Computed values

r2SCAN gives TlScS₂O₈ (space group P3̄m1) (remark: has imaginary modes; without LO-TO splitting) an ω_max(Γ) of 1282 cm-1.

r2SCAN predicts that C1b PtMnSb (remark: without LO-TO splitting) has an ω_max(Γ) of 176 cm-1.

HSE06 gives Ti₃O (space group R3̄c) (same cell size and shape as Zr₃O) (remark: without LO-TO splitting) an ω_max(Γ) of 294 cm-1.

r2SCAN gives HgSe (space group P3₂21) (-0.75% [11̄00] uniaxial strain) (remark: without LO-TO splitting) an ω_max(Γ) of 227 cm-1. Measurements on unstrained HgSe (F-43m) find a highest zone-centre phonon of 133 cm⁻¹ (90 K, Raman scattering).

r2SCAN predicts that Al₃AuAs₂Se₂ (space group P4̄m2) (remark: without LO-TO splitting) has an ω_max(Γ) of 396 cm-1.

HISS predicts that Sr2CN2F2 (space group P-3m1) (+1% uniaxial strain along [1-100]) (remark: without LO-TO splitting) has an ω_max(Γ) of 2201 cm-1.

r2SCAN+rVV10 predicts that InSb2S4Cl (space group C2/m) (remark: without LO-TO splitting) has an ω_max(Γ) of 343 cm-1.

r2SCAN+rVV10 gives 2H-VTe2 (space group P63/mmc) (on the lattice of MoTe2) (remark: without LO-TO splitting) an ω_max(Γ) of 311 cm-1.

HISS gives HfCo₂Si₂ (space group I4/mmm) (remark: without LO-TO splitting) an ω_max(Γ) of 542 cm-1.

PBEsol gives YAu2AgGa2 (space group P-3m1) (remark: without LO-TO splitting) an ω_max(Γ) of 188 cm-1.

EAM (force field) gives Pd₃Co₅ (space group Pmm2) (remark: without LO-TO splitting) an ω_max(Γ) of 275 cm-1.

r2SCAN predicts that Cu3TaTe2S2 (space group Cmm2) (remark: without LO-TO splitting) has an ω_max(Γ) of 409 cm-1.

HSE06 predicts that NiGa2Se4 (space group P-42m) (remark: doubtful: the run may have ended in a false, metastable or unconverged electronic or spin state; without LO-TO splitting) has an ω_max(Γ) of 312 cm-1.

HSE06 gives TlCs₂Cl₃ (space group Immm) (+0.75% biaxial strain parallel to (001)) (remark: without LO-TO splitting) an ω_max(Γ) of 121 cm-1.

PBEsol gives In₂LiPtTi₂ (space group P6̄m2) (remark: without LO-TO splitting) an ω_max(Γ) of 413 cm-1.

r2SCAN predicts that Sn₂ReZrS₈ (space group C2/m) (remark: without LO-TO splitting) has an ω_max(Γ) of 356 cm-1.

r2SCAN+D3(BJ) gives Al₂Zn₂Se₃Te₂ (space group P3̄m1) (remark: without LO-TO splitting) an ω_max(Γ) of 468 cm-1.

r2SCAN gives NpNiBaS₃ (space group Cmcm) (remark: without LO-TO splitting) an ω_max(Γ) of 322 cm-1.

r2SCAN+rVV10 predicts that Ag2WS4 (space group P-42m) (remark: without LO-TO splitting) has an ω_max(Γ) of 447 cm-1.

HSE06 gives AgPbBi (space group C2/m) (remark: doubtful: the cells may differ in a second way, such as a distortion that only some of them made, so their differences needn't come from the stated change; without LO-TO splitting) an ω_max(Γ) of 113 cm-1.

r2SCAN+D3(BJ) gives Na₂H₁₁PO₈ (space group Pmn2₁) (+3% [100] uniaxial strain) (remark: without LO-TO splitting) an ω_max(Γ) of 3589 cm-1.

r2SCAN+rVV10 gives BiMg₃Sb (space group P1̄) (remark: without LO-TO splitting) an ω_max(Γ) of 284 cm-1.

PBEsol gives NiCo₃Ru₂ (space group P3m1) (remark: without LO-TO splitting) an ω_max(Γ) of 302 cm-1.

HSE06 gives V2Ni2PtPd (space group Pmm2) (-1.5% biaxial strain in the (100) plane) (remark: without LO-TO splitting) an ω_max(Γ) of 295 cm-1.